- Ca3Ga3TaSi2O14 [P321]: a hybrid's calculation of manganese's light (HSE06 ΔSCF on r2SCAN+U's structure, scaled to measurement) Eem(Mn²⁺) 2.098 eV